Formula & Symmetry & Case & Method & Remark & top zone-centre optical mode [cm-1] & experiment \\
\hline
Al₄AsS₃ & No. 139 & +3.6% uniaxial strain along [001], other dimensions held & CHGNet 0.3.0 (machine-learned potential) & without LO-TO splitting & 236 & - \\
Ag₂GaAlO₄ & No. 164 & - & DFT (r2SCAN) & without LO-TO splitting & 744 & - \\
AgC₅O₃NH₄S & No. 5 & - & r2SCAN+rVV10 & without LO-TO splitting & 3214 & - \\
LuMoN3 & Ama2 & - & DFT (r2SCAN) & without LO-TO splitting & 924 & - \\
CaScCuTe₃ & No. 11 & - & DFT (r2SCAN) & without LO-TO splitting & 240 & - \\
Sr₂Ag₂Ge & No. 15 & - & DFT (PBEsol) & without LO-TO splitting & 151 & - \\
CrSi₂ & No. 70 & +3% biaxial strain in the (001) plane, other dimensions held & PET-OMat-S (machine-learned potential) & without LO-TO splitting & 457 & CrSi2 (P6222): highest zone-centre phonon 456 cm⁻¹ (the highest Raman-active mode, at 295 K, by Raman spectroscopy, on a single crystal) \\
orthorhombic BiTaO₄ & - & - & DFT (r2SCAN) & without LO-TO splitting & 902 & - \\
Sn₅CdSe₆ & No. 12 & - & DFT (PBEsol) & without LO-TO splitting & 143 & - \\
Hf2Zr4B3C & C2 & - & DFT (r2SCAN) & without LO-TO splitting & 586 & - \\
Li₂Bi₂O₂SSe & No. 99 & - & SevenNet-l3i5+D3(BJ) (machine-learned potential) & without LO-TO splitting & 509 & - \\
InGeSb & No. 198 & on the lattice of AuGeSb & DFT (PBEsol) & without LO-TO splitting & 228 & - \\
Hf2FeIr2NiAl2 & P-4m2 & - & PET-OMat-S (machine-learned potential) & without LO-TO splitting & 319 & - \\
KLi₂CuO₂ & No. 139 & - & SevenNet-l3i5 (machine-learned potential) & without LO-TO splitting & 670 & - \\
NaLi2Zr3Rh3Sn3 & Imm2 & at 9 GPa & DFT (PBEsol) & without LO-TO splitting & 425 & - \\
CaMgPd2Ge2 & P-3m1 & - & PET-OMAD-S (machine-learned potential) & without LO-TO splitting & 271 & - \\